La2MoO6 [I-42m] by r²SCAN+D4 -> formation energy -3.1 eV/atom
AlCdSbSe [Pmn2_1] by r²SCAN+rVV10 -> density-of-states mass of the holes 1.18 mₑ, holes' distance to the next band at their edge 0.34 eV, holes' least distance to the next band, among the states near their edge 0.27 eV, mean mass of the heavier carrier 0.31 mₑ
AlCu3Lu2 [P6_3/mmc] by r²SCAN -> volume 17 Å³/atom
L1₁-ordered CuPt by r²SCAN -> lowest optical phonon at the zone centre (negative if imaginary) 111.8 cm⁻¹
CuIrS2 [Pnma] by r²SCAN -> shear modulus 42 GPa, Young's modulus 112 GPa
TiAgIr2 [P4/mmm], on the lattice of TiAgAl2 by GGA-PBEsol -> computed band gap 0.0 eV
Li3AsSe4 [I-42m] by r²SCAN -> volume 24 Å³/atom
ZnIn2Te4 (zinc indium telluride) [I-4] by r²SCAN+rVV10 -> formation energy -0.5 eV/atom
B4 zinc oxide by GGA-PBE -> volume 12 Å³/atom [observed: volume 11.80 Å³/atom (diffraction)]
BeCs2SiS4 [F222] by GGA-PBE -> density 2.97 g/cm³, energy above competing phases -20 meV/atom, cohesive energy 3.91 eV/atom
Bi2LuO4I [P4/mmm] by r²SCAN+rVV10 -> volume 18 Å³/atom [observed: volume 17.89 Å³/atom (diffraction)]
TlLiF2 [P4/nmm] by r²SCAN -> volume 15 Å³/atom
NiRuSi2 [P4/mmm] by PET-OMat-S (machine-learned potential) -> formation energy -0.4 eV/atom
BiSbTe3, sheet, two layers, turned 180°, Te over a deeper Te by PBE+D3 (remark: doubtful) -> ionization potential 4.9 eV
2H-aluminum nitride, under 4.5 GPa by PBE0@PBE -> computed band gap 6.4 eV [observed: AlN (wurtzite, P63mc) at ambient pressure: band gap 6.0 eV (300 K)]
GaHgSSe [P-6m2], at the lattice parameters of InGaSSe by HSE -> computed band gap 0.7 eV